Calculated properties

- anosovite-type Ta3N5, (100) biaxial strain, ε = +1%: TASK computed lowest direct bandgap 2.224 eV
- calcium cadmium gallium nitride (CaCd2Ga2N4) (space group Cm): PBEsol computed lowest direct bandgap 0.227 eV
- rubidium cadmium indium fluoride (RbCdInF6) (space group P312): PBEsol0+SOC computed lowest direct bandgap 7.230 eV
- ordered AlP0.5Sb0.5 (space group R3m), at a pressure of 2 GPa: rSCAN computed lowest direct bandgap 0.908 eV
- cesium rubidium zinc telluride (CsRbZnTe) (space group F-43m): revM11 computed lowest direct bandgap 6.771 eV
- strontium tin sulfide (SrSnS2) (space group P21/m): vdW-DF2 computed lowest direct bandgap 0.820 eV
- Ba2AgAuO4 (space group C2/m): r2SCAN computed lowest direct bandgap 1.264 eV
- Cd3Zn2Se2Te3 (space group R3m), (0001) biaxial strain, ε = +0.75%: HSE06 computed lowest direct bandgap 1.225 eV, E_strained − E_unstrained 0.921 meV per atom, ⟨σ∥⟩ (tension positive) 0.646 GPa
- ordered Si0.5Ge0.25Sn0.25 (space group P3m1): HSE06 (remark: doubtful) computed lowest direct bandgap 0.307 eV
- lanthanum indium oxide (LaInO3) (space group P63/mmc): DD-PBE0 computed lowest direct bandgap 4.564 eV
- rubidium silver bismuth bromide (Rb2AgBiBr6) (space group Fm-3m), uniaxially strained by +2% along [111]: HSE06@PBE computed lowest direct bandgap 3.234 eV
- CO2-III (space group Cmce), at a pressure of 2 GPa: DD-RSH-CAM computed lowest direct bandgap 12.77 eV
- ordered Mg0.5Zn0.5Se (space group R-3m), (0001) biaxial strain, ε = +2%: r2SCANh computed lowest direct bandgap 1.605 eV
- La2Sn2O7 (space group Fd-3m): PBEsol computed lowest direct bandgap 2.826 eV [experiment: band gap = 4.3 eV (pyrochlore)]
- lutetium scandium tungsten oxide (Lu5ScWO12) (space group P1), keeping the YLu5WO12 lattice: HSE06 computed lowest direct bandgap 4.553 eV
- CdSiP2 (space group I-42d), -2.4% uniaxial strain along [110], other dimensions held: GW (G0W0 from r2SCAN) computed lowest direct bandgap 2.013 eV [experiment: unstrained CdSiP2 (chalcopyrite, I-42d): smallest direct gap = 2.71 eV (90 K, thermoreflectance)]
- NaHSe (space group C2): HSEsol computed lowest direct bandgap 3.611 eV
- silver aluminum selenide (AgAlSe2) (space group P3m1): HSE03 computed lowest direct bandgap 1.811 eV [experiment: AgAlSe2 (chalcopyrite, I-42d): band gap = 2.55 eV]
- B2AsN (space group P-4m2), +0.5% biaxial strain in the (001) plane: r2SCAN computed lowest direct bandgap 0.183 eV
- PdSiS3 (space group C2/m), -2.25% axial strain along [010] at fixed cross-section: r2SCAN+rVV10 computed lowest direct bandgap 1.604 eV
- Rb2TlInBr4 (space group P2/m), on the lattice of K2TlInBr4: r2SCAN+SOC computed lowest direct bandgap 2.881 eV
- orthorhombic WSnO4: MS2 computed lowest direct bandgap 1.406 eV [experiment: WSnO4 (β, cubic, P213): band gap = 2.6 eV]
- γ-TaNO, (100) biaxial strain, ε = +0.8%: HSE06 computed lowest direct bandgap 3.604 eV, E_strained − E_unstrained 1.909 meV per atom, ⟨σ∥⟩ (tension positive) 3.048 GPa [experiment: unstrained TaNO (C2/m): smallest direct gap = 2.59 eV (powder, optical)]
- Ag2SnGeBr6 (space group R3), uniaxially strained by -4.5% along [0001]: r2SCAN computed lowest direct bandgap 2.958 eV
- ordered Ga0.25Al0.75N (space group P-4m2), (100) biaxial strain, ε = -1%: HSE06 computed lowest direct bandgap 4.528 eV [experiment: Ga0.25Al0.75N (alloy, wurtzite, P63mc): band gap = 5.25 eV (film, 300 K, deep-UV photoluminescence)]
- C8H26Al2N4 (space group P-1), at 4.5 GPa: evGW@r2SCAN computed lowest direct bandgap 6.884 eV
- InAlS3 (space group R3m): HSE06+D3(BJ) computed lowest direct bandgap 2.855 eV
- HP3-SiS2: GW (G0W0 from r2SCAN) computed lowest direct bandgap 4.841 eV
- CdCN2 (space group R-3m), uniaxially strained by +0.75% along [1-100]: LDA computed lowest direct bandgap 2.273 eV
- gallium aluminum arsenide (Ga2AlAs3) (space group Cmc21), uniaxially strained by -1% along [100]: HSE06 computed lowest direct bandgap 1.786 eV, E_strained − E_unstrained 0.955 meV per atom, σ (uniaxial, tension positive) -1.255 GPa
- BaP2O6 (space group P-31m): HSE06 computed lowest direct bandgap 7.048 eV
- ordered Ba0.5Sr0.5O2 (space group Cmmm), (100) biaxial strain, ε = -1%: LDA computed lowest direct bandgap 2.192 eV